When SrMgFe4O8 (space group P63/mcm) is calculated with HSE06 hybrid DFT, the calculated min. direct gap is 4.73 eV and the crystallographic density D_x is 4.45 g/cc. In the lab, unstrained SrZnO2 (Pnma) shows a volume of 13.90 Å³/atom (diffraction). When SrZnO2 (space group R-3m) (-1% biaxial strain in the (10-10) plane) is calculated with r2SCAN meta-GGA, the volume is 18.7 Å³/atom. We ran r2SCAN+U on Ba3FeRhO6 (space group R-3c) and found that its vibrational free energy at 50 K is 51 meV per atom, its vibrational free energy at 100 K is 49 meV per atom, its vibrational free energy at 200 K is 36 meV per atom, its vibrational free energy at 298 K is 15 meV per atom, its vibrational free energy at 600 K is -89 meV per atom and its vibrational free energy at 1000 K is -285 meV per atom. When K4NaCe3O8 (space group R-3m) is calculated with r2SCAN+U, the net magnetization is 0.06 μ_B/atom. When conduction electrons in NASICON-type MgTi4(PO4)6 is calculated with HSE06+SOC (remark: The electrons are so heavy that they may hop rather than move in bands, which the calculation assumes), the thermoelectric power (TEP) at 300 K with doping of 1e+18 per cubic centimetre is -763 μV/K, the thermoelectric power (TEP) at 300 K with doping of 1e+19 per cubic centimetre is -564 μV/K, the thermoelectric power (TEP) at 300 K with doping of 1e+20 per cubic centimetre is -366 μV/K and the thermoelectric power (TEP) at 300 K with doping of 1e+21 per cubic centimetre is -168 μV/K. When La8Co3Pt2 (space group C2/m) is calculated with r2SCAN meta-GGA, the plasma frequency ω_p is 1.87 eV, the v_F,rms is 2.45 ×10⁵ m/s, the ρ·λ is 37.4 ×10⁻¹⁶ Ω m², the ħω_p,min is 1.58 eV, the ħω_p (max) is 2.17 eV and the ρλ along the most favorable axis is 29.0 ×10⁻¹⁶ Ω m². When a neutral Hf vacancy in HfIr2In (space group I4/mmm) (32-atom cell, from the pure elements) is calculated with PET-OMat-S (machine-learned potential), the energy of formation is 4.19 eV. We ran DFT (PBEsol) on Sc2Pt2Pd2ZnCd (space group P-4m2) (2:2 superlattice) and found that its formation energy per atom is -0.85 eV atom⁻¹. Experiment gives UFe4P12 (Im-3) an electronic permittivity of 17 (filled skutterudite, cubic, single crystal, infrared reflectance with Kramers-Kronig analysis). When filled skutterudite UFe4P12 is calculated with r2SCAN and PBEsol+U, the ε_inf is 21.2, the vibrational part of the static dielectric constant is 13.2, the refractive index (RI) is 4.60, the refractive index anisotropy (Δn) is 0.000, the reflectivity below the band gap is 0.413 and the electronic polarizability α_e is 48.3 Å³ per formula unit. We ran r2SCAN+rVV10 on HfRu(100) covered by ZrSiSe(001) and found that its ideal work of separation (W_sep) is 2.27 J/m2, its smallest cross-interface atomic separation is 2.59 angstrom and its contact potential difference (CPD) is 0.477 eV. We ran DFT (PBEsol) on Au6InBi5 (space group R32) and found that its volume is 24.6 Å³/atom. We ran r2SCAN+rVV10 on NaPuTe2 (space group R-3m) and found that its Pu spin moment magnitude (with SOC) is 4.78 Bohr magnetons and its net spin moment with SOC is 4.86 μB per formula unit. We ran r2SCAN+rVV10 shifted to the HSE06 gap on MgIn2Po4 (space group I-42m) and found that its static refractive index n(0) is 3.32, its ε_inf is 11.0, its refractive index n (λ = 589 nm) is 4.05, its optical anisotropy Δn in the long-wavelength limit is 0.065, its birefringence (λ = 589 nm) is 0.371 and its threshold energy for direct absorption of 1 per micrometer is 0.57 eV. When a (140)-oriented orthorhombic CaZrO3 surface is calculated with r2SCAN meta-GGA, the surface energy σ is 1.44 J/m2. When (SnO2)0.663(Al2O3)0.183(MgO)0.154 glass is calculated with r2SCAN with HSE06's shift (remark: a learned potential made the glass), the n(633 nm) is 1.911. When Y5RuAu2 (space group Pbam) is calculated with r2SCAN meta-GGA, the shear elastic modulus is 21.6 GPa, the Young modulus is 59.0 GPa, the Poisson ratio (ν) is 0.36, the crystallographic density D_x is 7.76 g/cc, the B is 70.4 GPa and the universal elastic anisotropy index is 0.75. When WPt2 (space group Immm) (+3% biaxial strain in the (001) plane, other dimensions held) is calculated with OFR2, the N(E) within ~0.2 eV of E_F is 0.592 states/eV per atom, the average v_F is 5.264 10⁵ m/s, the E_strain is 57.97 meV per atom and the mean in-plane stress σ_∥ (positive = tensile) is 19.12 GPa. We ran r2SCAN meta-GGA on Ta2NiP (space group Amm2) and found that its unscreened Drude plasma energy is 3.66 eV, its minimum unscreened plasma energy over polarizations is 3.20 eV, its lowest volume plasmon energy E_p is 21.46 eV, its solar absorptance of an opaque sample is 45 %, its daylight transmission at 10 nm thickness is 19 % and its bandwidth of hyperbolic dispersion is 0.00 eV. When BaGa4O7 (space group C2/c) is calculated with HSE06 hybrid DFT, the calculated min. direct gap is 4.25 eV and the bandgap calculated with spin–orbit coupling (SOC) is 4.25 eV. We ran r2SCAN+rVV10 on NiVSe4 (space group P2/m) and found that its product of resistivity and electron mean free path along the least favourable axis is 58.6 ×10⁻¹⁶ Ω m² and its current spin polarization is 10 %. When PrMg(110) deposited on AgAlTe2(101) is calculated with r2SCAN+rVV10 with HSE06 band edges (remark: this method failed a lab check: a barrier's change between two metals on one substrate; 4f levels left out), the n-SBH is 0.678 eV and the p-SBH is 1.28 eV. We ran r2SCAN meta-GGA on the (0001) surface of Ba4O3 (space group R-3m) (remark: on (0001), with the saddle 0.15 eV below the gas) and found that its E_a(NH3(g) dissociative adsorption, r2SCAN) is 0.00 eV. When Si3Ge2Sn (space group P3m1) is calculated with PET-OMat-S (machine-learned potential), the volume is 23.8 Å³/atom. We ran r2SCAN+rVV10 on CsCoO2 (space group Fd-3m) and found that its volume is 18.7 Å³/atom.